## B3AsO6 (C2)
r²SCAN results
phonon contribution to the entropy (T = 100 K): 35 J/(mol K)
phonon contribution to the entropy (T = 200 K): 86 J/(mol K)
phonon contribution to the entropy (T = 298 K): 133 J/(mol K)
phonon contribution to the entropy (T = 600 K): 252 J/(mol K)
phonon contribution to the entropy (T = 1000 K): 362 J/(mol K)

## monoclinic BiBrCdS2 (C2/m)
r²SCAN results
phonon contribution to the entropy (T = 50 K): 38.5 J/(mol K)
phonon contribution to the entropy (T = 100 K): 87.5 J/(mol K)
phonon contribution to the entropy (T = 200 K): 157.5 J/(mol K)
phonon contribution to the entropy (T = 298 K): 204.0 J/(mol K)
phonon contribution to the entropy (T = 600 K): 288.5 J/(mol K)
phonon contribution to the entropy (T = 1000 K): 352.0 J/(mol K)

## cubic B7ClCr3O13
r2SCAN+U results
phonon contribution to the entropy (T = 50 K): 17 J/(mol K)
phonon contribution to the entropy (T = 100 K): 62 J/(mol K)
phonon contribution to the entropy (T = 200 K): 170 J/(mol K)
phonon contribution to the entropy (T = 298 K): 278 J/(mol K)
phonon contribution to the entropy (T = 600 K): 566 J/(mol K)
phonon contribution to the entropy (T = 1000 K): 833 J/(mol K)

## monoclinic Ca6Ni5O15 (P21)
r2SCAN+U results
phonon contribution to the entropy (T = 50 K): 21 J/(mol K)
phonon contribution to the entropy (T = 100 K): 96 J/(mol K)
phonon contribution to the entropy (T = 200 K): 291 J/(mol K)
phonon contribution to the entropy (T = 298 K): 468 J/(mol K)
phonon contribution to the entropy (T = 600 K): 858 J/(mol K)
phonon contribution to the entropy (T = 1000 K): 1173 J/(mol K)

## Ba2Si5N8 (Pmn21)
r²SCAN results
phonon contribution to the entropy (T = 50 K): 14 J/(mol K)
phonon contribution to the entropy (T = 100 K): 50 J/(mol K)
phonon contribution to the entropy (T = 200 K): 132 J/(mol K)
phonon contribution to the entropy (T = 298 K): 212 J/(mol K)
phonon contribution to the entropy (T = 600 K): 406 J/(mol K)
phonon contribution to the entropy (T = 1000 K): 580 J/(mol K)

## orthorhombic BLa3S6 (Cmc21)
r²SCAN results
phonon contribution to the entropy (T = 50 K): 33 J/(mol K)
phonon contribution to the entropy (T = 100 K): 98 J/(mol K)
phonon contribution to the entropy (T = 200 K): 214 J/(mol K)
phonon contribution to the entropy (T = 298 K): 298 J/(mol K)
phonon contribution to the entropy (T = 600 K): 461 J/(mol K)
phonon contribution to the entropy (T = 1000 K): 586 J/(mol K)

## triclinic BO3Sm (P-1)
r²SCAN results
phonon contribution to the entropy (T = 50 K): 6.0 J/(mol K)
phonon contribution to the entropy (T = 100 K): 22.5 J/(mol K)
phonon contribution to the entropy (T = 200 K): 57.5 J/(mol K)
phonon contribution to the entropy (T = 298 K): 87.0 J/(mol K)
phonon contribution to the entropy (T = 600 K): 153.5 J/(mol K)
phonon contribution to the entropy (T = 1000 K): 211.0 J/(mol K)

## monoclinic CrMn2Se6 (C2/m)
r2SCAN+rVV10 results
phonon contribution to the entropy (T = 50 K): 32.4 J/(mol K)
phonon contribution to the entropy (T = 100 K): 103.5 J/(mol K)
phonon contribution to the entropy (T = 200 K): 223.2 J/(mol K)
phonon contribution to the entropy (T = 298 K): 305.1 J/(mol K)
phonon contribution to the entropy (T = 600 K): 457.2 J/(mol K)
phonon contribution to the entropy (T = 1000 K): 570.6 J/(mol K)

## monoclinic AuO2Sr (C2/m)
r²SCAN results
phonon contribution to the entropy (T = 50 K): 14.8 J/(mol K)
phonon contribution to the entropy (T = 100 K): 40.0 J/(mol K)
phonon contribution to the entropy (T = 200 K): 81.6 J/(mol K)
phonon contribution to the entropy (T = 298 K): 113.2 J/(mol K)
phonon contribution to the entropy (T = 600 K): 176.4 J/(mol K)
phonon contribution to the entropy (T = 1000 K): 226.0 J/(mol K)

## orthorhombic Gd2GeO5 (Pnma)
r²SCAN results
phonon contribution to the entropy (T = 50 K): 12.0 J/(mol K)
phonon contribution to the entropy (T = 100 K): 43.2 J/(mol K)
phonon contribution to the entropy (T = 200 K): 109.6 J/(mol K)
phonon contribution to the entropy (T = 298 K): 166.4 J/(mol K)
phonon contribution to the entropy (T = 600 K): 287.2 J/(mol K)
phonon contribution to the entropy (T = 1000 K): 384.8 J/(mol K)

## Mn3Al2Si3O12 (Ia-3d)
r2SCAN+U results
phonon contribution to the entropy (T = 50 K): 10 J/(mol K)
phonon contribution to the entropy (T = 100 K): 56 J/(mol K)
phonon contribution to the entropy (T = 200 K): 178 J/(mol K)
phonon contribution to the entropy (T = 298 K): 294 J/(mol K)
phonon contribution to the entropy (T = 600 K): 568 J/(mol K)
phonon contribution to the entropy (T = 1000 K): 804 J/(mol K)
experimental value: standard entropy = 335.4 J/(mol K) (polycrystal, 298.15 K, relaxation calorimetry from 2 K)

## orthorhombic O5UV (Pbcm)
r2SCAN+U results
phonon contribution to the entropy (T = 50 K): 9.8 J/(mol K)
phonon contribution to the entropy (T = 100 K): 35.7 J/(mol K)
phonon contribution to the entropy (T = 200 K): 93.8 J/(mol K)
phonon contribution to the entropy (T = 298 K): 142.8 J/(mol K)
phonon contribution to the entropy (T = 600 K): 247.8 J/(mol K)
phonon contribution to the entropy (T = 1000 K): 332.5 J/(mol K)

## monoclinic Cu2GeK2S4 (P2/c)
r²SCAN results
phonon contribution to the entropy (T = 50 K): 45.0 J/(mol K)
phonon contribution to the entropy (T = 100 K): 122.4 J/(mol K)
phonon contribution to the entropy (T = 200 K): 240.3 J/(mol K)
phonon contribution to the entropy (T = 298 K): 321.3 J/(mol K)
phonon contribution to the entropy (T = 600 K): 472.5 J/(mol K)
phonon contribution to the entropy (T = 1000 K): 585.0 J/(mol K)

## monoclinic C2NaO2 (P21/c)
r²SCAN results
phonon contribution to the entropy (T = 50 K): 7.0 J/(mol K)
phonon contribution to the entropy (T = 100 K): 25.5 J/(mol K)
phonon contribution to the entropy (T = 200 K): 61.0 J/(mol K)
phonon contribution to the entropy (T = 298 K): 89.0 J/(mol K)
phonon contribution to the entropy (T = 600 K): 151.0 J/(mol K)
phonon contribution to the entropy (T = 1000 K): 206.5 J/(mol K)

## Gd3Y13O24 (C2)
r²SCAN results
phonon contribution to the entropy (T = 50 K): 40 J/(mol K)
phonon contribution to the entropy (T = 100 K): 180 J/(mol K)
phonon contribution to the entropy (T = 200 K): 520 J/(mol K)
phonon contribution to the entropy (T = 298 K): 816 J/(mol K)
phonon contribution to the entropy (T = 600 K): 1436 J/(mol K)
phonon contribution to the entropy (T = 1000 K): 1928 J/(mol K)

## Ca2ZrTiGe2O10 (P-1)
r²SCAN results
phonon contribution to the entropy (T = 50 K): 16 J/(mol K)
phonon contribution to the entropy (T = 100 K): 70 J/(mol K)
phonon contribution to the entropy (T = 200 K): 195 J/(mol K)
phonon contribution to the entropy (T = 298 K): 304 J/(mol K)
phonon contribution to the entropy (T = 600 K): 539 J/(mol K)
phonon contribution to the entropy (T = 1000 K): 733 J/(mol K)

## tetragonal Bi2MgPd2Zr (I-42d)
r²SCAN results
phonon contribution to the entropy (T = 50 K): 30.0 J/(mol K)
phonon contribution to the entropy (T = 100 K): 88.8 J/(mol K)
phonon contribution to the entropy (T = 200 K): 175.8 J/(mol K)
phonon contribution to the entropy (T = 298 K): 232.2 J/(mol K)
phonon contribution to the entropy (T = 600 K): 334.8 J/(mol K)
phonon contribution to the entropy (T = 1000 K): 410.4 J/(mol K)

## cubic C18Mn13Y10 (I-43m)
r²SCAN results
phonon contribution to the entropy (T = 50 K): 29 J/(mol K)
phonon contribution to the entropy (T = 100 K): 168 J/(mol K)
phonon contribution to the entropy (T = 200 K): 496 J/(mol K)
phonon contribution to the entropy (T = 298 K): 779 J/(mol K)
phonon contribution to the entropy (T = 600 K): 1390 J/(mol K)
phonon contribution to the entropy (T = 1000 K): 1886 J/(mol K)

## hexagonal PPtY (P-6m2)
r²SCAN results
phonon contribution to the entropy (T = 50 K): 13.2 J/(mol K)
phonon contribution to the entropy (T = 100 K): 39.3 J/(mol K)
phonon contribution to the entropy (T = 200 K): 78.9 J/(mol K)
phonon contribution to the entropy (T = 298 K): 105.9 J/(mol K)
phonon contribution to the entropy (T = 600 K): 156.0 J/(mol K)
phonon contribution to the entropy (T = 1000 K): 193.8 J/(mol K)

## triclinic Ag6CoF12 (P-1)
r2SCAN+U results
phonon contribution to the entropy (T = 50 K): 91 J/(mol K)
phonon contribution to the entropy (T = 100 K): 239 J/(mol K)
phonon contribution to the entropy (T = 200 K): 477 J/(mol K)
phonon contribution to the entropy (T = 298 K): 642 J/(mol K)
phonon contribution to the entropy (T = 600 K): 958 J/(mol K)
phonon contribution to the entropy (T = 1000 K): 1197 J/(mol K)

## α-Cl2Mg
r2SCAN+rVV10 results
phonon contribution to the entropy (T = 50 K): 6.6 J/(mol K)
phonon contribution to the entropy (T = 100 K): 24.9 J/(mol K)
phonon contribution to the entropy (T = 200 K): 60.6 J/(mol K)
phonon contribution to the entropy (T = 298 K): 86.7 J/(mol K)
phonon contribution to the entropy (T = 600 K): 136.5 J/(mol K)
phonon contribution to the entropy (T = 1000 K): 174.0 J/(mol K)
experimental value: standard entropy = 89.62 J/(mol K) (298.15 K)

## TmWO4Cl (P-1)
r²SCAN results
phonon contribution to the entropy (T = 50 K): 18.9 J/(mol K)
phonon contribution to the entropy (T = 100 K): 57.4 J/(mol K)
phonon contribution to the entropy (T = 200 K): 125.3 J/(mol K)
phonon contribution to the entropy (T = 298 K): 176.4 J/(mol K)
phonon contribution to the entropy (T = 600 K): 281.4 J/(mol K)
phonon contribution to the entropy (T = 1000 K): 366.1 J/(mol K)

## triclinic Fe(C4H4N8)(SCN)2·2H2O (P-1)
r2SCAN+rVV10 results
phonon contribution to the entropy (T = 50 K): 32 J/(mol K)
phonon contribution to the entropy (T = 100 K): 99 J/(mol K)
phonon contribution to the entropy (T = 200 K): 229 J/(mol K)
phonon contribution to the entropy (T = 298 K): 345 J/(mol K)
phonon contribution to the entropy (T = 600 K): 641 J/(mol K)
phonon contribution to the entropy (T = 1000 K): 922 J/(mol K)

## monoclinic CoMn5O12 (C2/m)
r2SCAN+U+rVV10 results
phonon contribution to the entropy (T = 50 K): 11 J/(mol K)
phonon contribution to the entropy (T = 100 K): 40 J/(mol K)
phonon contribution to the entropy (T = 200 K): 133 J/(mol K)
phonon contribution to the entropy (T = 298 K): 236 J/(mol K)
phonon contribution to the entropy (T = 600 K): 490 J/(mol K)
phonon contribution to the entropy (T = 1000 K): 704 J/(mol K)